First-principles data

InIrSr2 (Amm2, No. 38) was studied in DFT-r2SCAN, where its volume equals 30.7 Å³ per atom.
AlNTi2 (R-3m, No. 166) was studied in DFT-r2SCAN, where its volume equals 13.2 Å³ per atom.
AgAuIn4 (P4/mmm, No. 123) was studied in DFT-PBEsol, where its volume equals 23.4 Å³ per atom.
BrF2Na (P6_3/mmc, No. 194) (under uniaxial strain of -0.5% in the [0001] direction) was studied in rSCAN, where its volume equals 17.7 Å³ per atom.
A random alloy of In0.492Al0.508P (F-43m) was studied in r2SCAN+rVV10, where its volume equals 22.7 Å³ per atom.
AsCuNi (P4/nmm, No. 129) was studied in DFT-r2SCAN, where its volume equals 13.3 Å³ per atom.
LiNp3O12Rb4 (Im-3m, No. 229) was studied in DFT-r2SCAN, where its volume equals 16.0 Å³ per atom.
ClFr6I5 (C2/m, No. 12) was studied in r2SCAN+rVV10, where its volume equals 56.8 Å³ per atom.
Within DFT-r2SCAN, CaLu2O4 (Fd-3m, No. 227) is found to have a volume of 15.0 Å³ per atom. As measured, CaLu2O4 (Pnma) has a volume of 13.29 Å³/atom (diffraction).
Within DFT-PBEsol, Al2SSeTe (P1) (P1 order with 52% unlike pairs) (remark: doubtful: it relaxed to a cell whose proportions differ from the given one's by over 8%) is found to have a volume of 25.9 Å³ per atom.
Cu2PdTi2Zn2 (R-3m, No. 166) was studied in DFT-r2SCAN, where its volume equals 13.9 Å³ per atom.
Ba3Au2Zn2P4 (P-3m1) (at 4 GPa) was studied in PET-OMat-S (machine-learned potential), where its volume equals 23.5 Å³ per atom.